Calculated properties

We ran r²SCAN on PrRhIn (space group P-62m) and found that its bulk modulus B is 96 GPa.
We ran r²SCAN on NaZnF3 (space group Pnma) and found that its bulk modulus B is 79 GPa. In the lab, NaZnF3 (Pnma) shows a bulk modulus of 64.98 GPa (powder, synchrotron X-ray diffraction in a diamond anvil cell).
We ran r²SCAN on La2VIr4Si3 (space group P-4m2) and found that its bulk modulus B is 172 GPa.
We ran PET-OMat-S (machine-learned potential) on FeCoNi3 (space group Imm2) and found that its bulk modulus B is 185 GPa.
We ran r²SCAN on benitoite-type BaSi4O9 and found that its bulk modulus B is 147 GPa.
When ordered AgTe0.25S1.75 (space group P1) is calculated with PET-OMat-S (machine-learned potential), the bulk modulus B is 21 GPa.
When CoRuPd4Al6 (space group I4/mmm) is calculated with PBEsol, the bulk modulus B is 181 GPa.
When La4CoSi5O18 (space group Pm) is calculated with r²SCAN, the bulk modulus B is 56 GPa.
We ran r2SCAN+U+rVV10 on K2VO(SeO4)2 (space group Cc) and found that its bulk modulus B is 53 GPa.
When LaPdAuSi2 (space group I-4m2) is calculated with r²SCAN, the bulk modulus B is 124 GPa.
We ran r2SCAN+U on Mg2Cr2O7 (space group P-1) and found that its bulk modulus B is 92 GPa.
We ran r2SCAN+rVV10 on Bi2In2Se5 (space group P-3m1) and found that its bulk modulus B is 31 GPa.
We ran r²SCAN on CaAcAl3O7 (space group P21) and found that its bulk modulus B is 116 GPa.
We ran r²SCAN on CsRb2Ta3O6(BO3)2 (space group Amm2) and found that its bulk modulus B is 162 GPa.
We ran r²SCAN on C15 HfNi2 and found that its bulk modulus B is 195 GPa.
We ran r2SCANh on tetragonal spinel manganomanganic oxide and found that its bulk modulus B is 148 GPa. Experiment gives Mn3O4 (I41/amd) a bulk modulus of 134 GPa (tetragonal spinel, powder, high-pressure XRD).
We ran r2SCAN+rVV10 on Y2PdGe (space group Fm-3m) and found that its bulk modulus B is 91 GPa.
When LaPdGe (space group P-6m2) is calculated with r²SCAN, the bulk modulus B is 83 GPa.
We ran r2SCAN+U on Cu2FeF6 (space group P21/c) and found that its bulk modulus B is 53 GPa.
When zinc blende gallium(III) antimonide (space group F-43m) is calculated with PBEsol, the bulk modulus B is 52 GPa. Experiment gives it a bulk modulus of 55 GPa (cubic).
We ran MACE-MPA-0 (machine-learned potential) on Sr4Ni3As (space group Pmm2) and found that its bulk modulus B is 30 GPa.
When W2Ru3Ir3 (space group P-6m2) is calculated with PBEsol, the bulk modulus B is 368 GPa.
When TiPdSi (space group Pnma) is calculated with r²SCAN, the bulk modulus B is 179 GPa.
We ran r2SCAN+U on Mg3NiO4 (space group P4/mmm) and found that its bulk modulus B is 175 GPa.